Calculated properties

Measurements on BiOCl (P4/nmm) find a band gap of 3.46 eV (experimental value quoted from Springer Materials). We ran HISS on tetragonal bismuth(III) oxychloride (P4/nmm) and found that its theoretical electronic band gap at the HISS level is 4.07 eV and its theoretical excess of the smallest direct bandgap over the fundamental bandgap at the HISS level is 0.62 eV.